With HSE06, we obtain for Cd vacancy in Ag2CdGeS4 (Pmn21) (remark: further charges may be stable) a transition level above valence band (+2/0) of 0.09 eV, a transition level below conduction band (+2/0) of 1.66 eV, a transition level above valence band (0/-2) of 0.71 eV and a transition level below conduction band (0/-2) of 1.04 eV.

With r2SCAN, we obtain for HfZrSi₂Se₈ (I4̄) a volume of 22 Å³/atom.

Calculations on Ba₇Nb(BO₃)₆ (R3̄) with r2SCAN yield a highest phonon frequency of 1347 cm-1, a highest longitudinal phonon frequency at gamma of 1347 cm-1, a mean phonon frequency of 440 cm-1, a Debye temperature of the mean phonon frequency of 844 K, a widest phonon gap of 165 cm-1 and a zero point energy of 81.8 meV/atom.

With r2SCAN, we obtain for Cr₃FeAs₄ (P2/m) a states at the Fermi level per eV per atom of its element (Cr 3d) of 0.28, a states at the Fermi level per eV per atom of its element (Fe 3d) of 0.46, a states at the Fermi level per eV per atom of its element (As 4s) of 0.015 and a states at the Fermi level per eV per atom of its element (As 4p) of 0.20.

With SCAN+rVV10, we obtain for CaLu₂TiP₄ (P2/m) (remark: doubtful: it includes the strain energy of another functional's geometry) a formation energy of -1.4 eV/atom.

With r2SCAN, we obtain for Zn₂GaAl₃ (P6₃/mmc) a mean Bader basin volume (Zn) of 16.7 Å³, a mean Bader basin volume (Ga) of 18.1 Å³ and a mean Bader basin volume (Al) of 14.0 Å³.

Calculations on a neutral La-on-Au antisite in La3Rh7Au2 (C2/m) (36-atom cell, from the pure elements) with HSE06 (remark: doubtful: it includes the strain energy of another functional's geometry) yield a formation energy of -0.3 eV.

Calculations on AgBiFe₂O₆(O₂) (P1) with r²SCAN+U yield a field gradient Vzz (Ag) of 7.09 ×10²¹ V/m², a field gradient's asymmetry (Ag) of 0.64, a field gradient Vzz (Bi) of -19.6 ×10²¹ V/m², a field gradient's asymmetry (Bi) of 0.92, a quadrupole coupling size (Bi) of 200 MHz and a highest NQR line (Bi) of 30.9 MHz.

Calculations on BaAgSeF (P4/nmm) with r²SCAN+rVV10 yield a density of 6.48 g/cm³, an energy above competing phases of -64 meV/atom and a cohesive energy of 4.55 eV/atom.

With r2SCAN, we obtain for BaAuIn₂Si (I4mm) a bulk modulus of 59 GPa.

Calculations on Na₂ZrSnSe₄ (P2/m) with r²SCAN+rVV10 yield a states at the Fermi level per eV per atom of its element (Zr 4d) of 0.40, a states at the Fermi level per eV per atom of its element (Sn 5s) of 0.057, a states at the Fermi level per eV per atom of its element (Sn 5p) of 0.003 and a states at the Fermi level per eV per atom of its element (Se 4p) of 0.037.

With r2SCAN, we obtain for Sr₂InGaS₅ (Cmc2₁) (at a temperature of 300 K) a median free path (heat carriers) of 13 nm, a median speed (heat carriers) of 2.2 km/s and a median lifetime (heat carriers) of 5.6 ps.

Calculations on MnGa₂GeN₄ (I4̄2m) (temperature: 300) with Boltzmann equation in r²SCAN+rVV10 (remark: without scattering by spins) yield a mean lattice thermal conductivity in r2SCAN with dispersion forces at 300 K of 91.8 W/(m K), a lattice thermal conductivity in its worst direction at 300 K by the Boltzmann equation in r2SCAN of 89.92 W/(m K) and a ratio of the best direction's lattice thermal conductivity to the worst's at 300 K by the Boltzmann equation in r2SCAN of 1.06.

With r2SCAN, we obtain for a random mixed crystal of Ag₀.₇₃₃Cu₀.₂₆₇AlO₂ (R3̄m) a mixing energy of 10.8 meV/atom, an interaction parameter of 0.220 eV per shared site, a density of 6.01 g/cm³ and a volume above Vegard's law of 0.0 %.

Calculations on CaEuCd₂Pb₂ (P3m1) with r2SCAN yield a sizes of spin moments (with spin-orbit coupling, Eu) of 6.89 μB.

With r²SCAN+rVV10, we obtain for GeBi2Po4 (R-3m) a quadrupole coupling size (Bi) of 37.1 MHz and a highest NQR line (Bi) of 6.19 MHz.

Calculations on an oxygen self-interstitial (Oᵢ) in palladium iodate (Pd(IO₃)₂) (Pbca) (assuming phase equilibrium with the bulk decomposition products) with r²SCAN+rVV10 with HSE06 band edges yield a formation energy with Fermi level in mid gap of 1.79 eV.

With r²SCAN+rVV10, we obtain for RbSnGeTe3 (Cmcm) a field gradient Vzz (Rb) of -1.64 ×10²¹ V/m², a field gradient's asymmetry (Rb) of 0.59, a quadrupole coupling size (Rb) of 5.29 MHz, a highest NQR line (Rb) of 2.80 MHz, a field gradient Vzz (Sn) of -4.70 ×10²¹ V/m² and a field gradient's asymmetry (Sn) of 0.20.

Calculations on LaNbO4 (P21/c) with HSE06 yield a theoretical least direct gap of 4.88 eV. As measured, LaNbO4 (C2/c) has an optical gap of 4.35 eV (from a fit that allows for excitons, at an unstated temperature, by diffuse reflectance, on a powder).

With r2SCAN, we obtain for Lu₃PtAl₃Si₂ (P6̄2m) a colour CIELAB (L*) of 77, a colour CIELAB (a*) of -3, a colour CIELAB (b*) of 1 and a colour CIELAB (C*) of 3.

Calculations on Sr₃SnS₄ (Pmm2) with r²SCAN+rVV10 yield a field gradient Vzz (Sn) of 6.62 ×10²¹ V/m² and a field gradient's asymmetry (Sn) of 0.42.

Calculations on RbAuS (Cmcm) with HSE06+BSE yield a binding energy of the lowest direct exciton of 0.580 eV.

Calculations on CaTeO4 (I41/a) with r²SCAN shifted to the HSE06 gap yield an onset of direct absorption at 1 per μm of 4.16 eV, a theoretical onset above band gap of 0.02 eV, an onset of direct absorption at 10 per μm of 4.69 eV, a direct absorption at 589 nm of 0.00 per μm and an efficiency of an ideal solar cell 0.5 μm thick by direct absorption of 0.0 %.

With r²SCAN+rVV10, we obtain for Y₂ZnS₄ (Fd3̄m) a shear modulus of 32 GPa and a Young's modulus of 83 GPa.

With HSE06, we obtain for SmCrTeO₆ (P3̄1c) (remark: 4f levels left out) a theoretical band gap of 4.5 eV.

With r²SCAN shifted to the HSE06 gap, we obtain for TlLa₂NpO₈ (P2/m) a refractive index at 589 nm (at 40° from c) of 2.29, a refractive index at 589 nm (along b) of 2.38 and a refractive index at 589 nm (at 47° from a) of 2.51.

Calculations on ZrTi₄Co₅ (P4/mmm) with r2SCAN yield a unscreened plasma energy of free electrons of 4.00 eV, a least unscreened plasma energy over polarisations of 2.98 eV, a lowest plasmon of 16.10 eV, a sunlight absorbed by an opaque piece of 48 %, a daylight through a 10 nm film of 21 % and a width of hyperbolic range of 0.00 eV.

With r²SCAN+U+rVV10, we obtain for MnTaOF5·4H2O (P21) a shear modulus of 16 GPa and a Young's modulus of 37 GPa.

With r2SCAN, we obtain for La₃Zn₂Ga₉(101) surface (Immm) a work function of 3.6 eV.

Calculations on LiAg₂SbSe₄ (I4̄) with r²SCAN+rVV10 yield a theoretical band gap of 0.6 eV.

With r2SCAN, we obtain for TaNi₂P (Pnma) a states at the Fermi level per eV per atom of its element (Ta 5d) of 0.29, a states at the Fermi level per eV per atom of its element (Ni 3d) of 0.17 and a states at the Fermi level per eV per atom of its element (P 3p) of 0.062.

With r²SCAN with HSE06 band edges, we obtain for N on Se's site in Cu2CdSiTeSe3 (Cm) (site 2a at 0.89 0 0.74) a unpaired electrons (charge 0) of 1 and a unpaired electrons (charge -1) of 0.00.